Crystal, Symmetry, Case, measured, Functional, Paramagnet's gap by DMFT [eV], Mass enhancement by DMFT, "Electronic heat capacity coefficient γ by DMFT, per formula unit [mJ/(mol K²)]", Paramagnet's largest lasting local moment along one axis by DMFT [μB], Largest instantaneous local moment along one axis by DMFT [μB]
cubic FeTi, Pm-3m, "double counting: fixed, kelvin: 600", "FeTi (CsCl type, Pm-3m): band gap 0 eV (a metal, no gap), Sommerfeld coefficient 0.18 mJ/(mol K²) (annealed)", "PBEsol+DMFT at 600 K with a fixed double counting, paramagnetic", 0.0, 1.3, 1.5, 0.1, 1.65
A-site-ordered perovskite Ru4Cu3LaO12, -, "double counting: fixed, kelvin: 600", "Ru4Cu3LaO12 (Im-3): Sommerfeld coefficient 137.6 mJ/(mol K²) (at a low temperature, from the specific heat, on a polycrystal)", "PBEsol+DMFT at 600 K with a fixed double counting, paramagnetic", 0.0, 1.8, 98.5, 0.8, 1.66
tetragonal Ba122, I4/mmm, "double counting: fixed, kelvin: 600", "BaFe2As2 (I4/mmm): Sommerfeld coefficient 5.1 mJ/(mol K²); BaFe2As2 (phase not stated): band gap 0 eV (a metal, no gap)", "PBEsol+DMFT at 600 K with a fixed double counting, paramagnetic", 0.0, 3.1, 33.3, 1.5, 2.28
ThCr2Si2-type Co2SrP2, I4/mmm, "double counting: fixed, kelvin: 600", "Co2SrP2 (I4/mmm): Sommerfeld coefficient 40 mJ/(mol K²) (roughly, from the specific heat)", "PBEsol+DMFT at 600 K with a fixed double counting, paramagnetic", 0.0, 1.4, 21.5, 0.3, 1.40
AlB2-type chromium diboride, -, "j: 0.8, double counting: fixed, kelvin: 600", "CrB2 (P6/mmm): band gap 0 eV (a metal, no gap), Sommerfeld coefficient 12.99 mJ/(mol K²) (at a low temperature, from the heat capacity, on a single crystal)", "PBEsol+DMFT at 600 K with J = 0.8 eV and a fixed double counting, paramagnetic", 0.0, 4.3, 31.1, 1.5, 2.40
L12 GaNi3, -, "double counting: fixed, kelvin: 600", "GaNi3 (Cu3Au type, Pm-3m): band gap 0 eV (a metal, no gap), Sommerfeld coefficient 24 mJ/(mol K²)", "PBEsol+DMFT at 600 K with a fixed double counting, paramagnetic", 0.0, 1.7, 22.6, 0.2, 1.01
tetragonal Ni2KS2, I4/mmm, "double counting: fixed, kelvin: 600", "Ni2KS2 (I4/mmm): band gap 0 eV (a metal, no gap), Sommerfeld coefficient 68 mJ/(mol K²) (from 1.8 to 20 K, from the heat capacity, on a polycrystal)", "PBEsol+DMFT at 600 K with a fixed double counting, paramagnetic", 0.0, 1.8, 25.2, 0.3, 1.08
rhombohedral NiLaO3, R-3c, "double counting: following, kelvin: 600", "NiLaO3 (R-3c): band gap 0 eV (a metal, no gap), Sommerfeld coefficient 11.7 mJ/(mol K²) (on a single crystal)", "PBEsol+DMFT at 600 K, paramagnetic", 0.0, 2.9, 11.4, 0.6, 1.37